ZnGeN2 in P21/c | r2SCAN + spin-orbit coupling | valence-band spin splitting: 0.00 meV | spin-splitting parameter α of the valence band: 0.00 eV Å | CB spin splitting: 0.00 meV | spin-splitting coefficient α for conduction electrons: 0.00 eV Å
Ge3SiO8 in P21/c | r2SCANh | total magnetic moment per atom: 0.00 μ_B/atom
Co1 O1 Se1 Sr1 in P63mc | r2SCAN+rVV10 | bulk modulus B_0: 67 GPa
ordered GaP0.6As0.4 in Cm | LDA | orientationally averaged effective hole mass (harmonic average): 0.162 m_e
Ir1 Mn1 O6 Zn1 in P-31c | r2SCAN + spin-orbit coupling | MAE per unit volume: 21.9 MJ/m³ | anisotropy energy E_ani: 6.4 meV per magnetic atom
BaBiGaO4 in P21/m | r²SCAN | conduction-band Fröhlich electron–phonon coupling constant: 4.36 | e⁻ polaron binding energy: 184 meV | valence-band Fröhlich constant: 12.2 | mean energy of the longitudinal polar phonons: 39 meV
C1 In1 Yb3 in Pm-3m, uniaxial strain ε = -0.5% along [111] | SCAN | mean density of states in a window of roughly ±0.2 eV centred on E_F: 1.440 states/eV per atom
Ge1 Se1 Ti1 in P4/nmm | r²SCAN | interband contribution to ε_2 at 0.5 eV: 9.8 | interband contribution to ε_2 at 0.75 eV: 8.2 | interband contribution to ε_2 at 1 eV: 15 | interband contribution to ε_2 at 1.25 eV: 15 | interband contribution to ε_2 at 1.5 eV: 20 | interband contribution to ε_2 at 2 eV: 23
Ca1 Co1 Si3 in I4mm | r²SCAN | spectral width of the indefinite-permittivity range: 0.00 eV | mean imaginary part of the interband dielectric function from 800 to 2500 nm: 40
β-Sr2SiO4 in P21/c | r²SCAN | electron-phonon contribution to the band gap temperature coefficient at 300 K (fixed lattice): -1.32 meV/K | zero-point vibrational correction to the bandgap without lattice expansion: -596 meV | constant-volume vibrational band-gap renormalisation at 300 K: -829 meV
rock-salt vanadium mononitride | r²SCAN | enthalpy of formation: -1.18 eV per atom; vs observed: formation enthalpy -217.9 kJ/mol (298 K, Kubaschewski thermochemical tables)
KF(100) (Fm-3m) on top of ZnCl2(100) (Pna21) | r2SCAN+rVV10 | interface separation energy: 0.544 J m-2 | shortest interatomic distance across the interface: 1.91 angstrom | interfacial dipole: -2.44 eV
Ag1 La1 O2 in R-3m | r²SCAN | largest principal effective mass of holes: 4.79 m_e | VB1–VB2 splitting at the VBM: 0.13 eV | smallest energy separation to the next band among states near the valence band maximum: 0.00 eV | absolute VBM offset between spin channels: 0.00 eV
barium zinc tantalate (Ba3ZnTa2O9) in P-3m1 | MPB, on r2SCAN with the gap of HSE06 | shortest wavelength with anomalous dispersion in a waveguide: 577 nm
CaS(100) (Fm-3m)/LaSF(001) (P4/nmm) | r2SCAN+rVV10 with HSE06 band edges | valence band offset ΔE_v (positive if lower in the substrate): 0.289 eV | conduction band offset ΔE_c (positive if lower in the substrate): 1.33 eV
Fe8 Ta3 Ti1 in R3m | r²SCAN | magnetisation μ_0M: 1.13 T | spin polarization at the Fermi level: 23 %
silver tetraiodozincate (Ag2ZnI4) in Pmn21, (010)-oriented surface, top layer Ag2I2, then Zn, from the bulk band edges | HSE06 | surface ionisation energy: 6.69 eV
CaZn11 in I41/amd | r²SCAN (remark: metallic, and in good metals electrons carry most of the heat) | Pugh's ductility index (B/G): 1.57 | speed of longitudinal sound waves: 4.82 km s⁻¹ | transverse acoustic velocity: 2.83 km s⁻¹ | mean sound velocity v_m: 3.14 km s⁻¹ | characteristic Debye temperature Θ: 374 K | lower limit of lattice thermal conductivity: 0.94 W m-1 K-1
O3 Pt1 Sr1 in Cmcm | r²SCAN | first moment of the normalized strontium partial phonon density of states: 159 cm-1 | first moment of the normalized platinum partial phonon density of states: 192 cm-1 | first moment of the normalized oxygen partial phonon density of states: 459 cm-1
LaV3O9 in P21/m, interstitial H | DD-RSH-CAM | (+/0) charge transition level above the VBM: 2.15 eV | (+/0) charge transition level below the CBM: 3.51 eV
NaK2P in Fm-3m | HSEsol | calculated band gap E_g: 0.78 eV
Mo2 Se8 Ti1 W1 in Pmm2, neutral vacancy on the Se sublattice (next to 2 Mo and 1 Ti), 24-atom simulation cell | rVV10 | mean density of states in a window of roughly ±0.4 eV centred on E_F: 0.282 states/eV per atom
ordered W0.25Mo0.75Te0.5Se1.5 in P-6m2, at 300 kelvin | r2SCAN+rVV10 | median v_g of heat-carrying phonons along the direction of lowest κ: 1.2 km s⁻¹ | τ_median of heat carriers along the axis of smallest κ: 110 ps
Al4 Cd1 S1 Sb4 in R3m | GW (G0W0 from r2SCAN) | calculated band gap E_g: 1.56 eV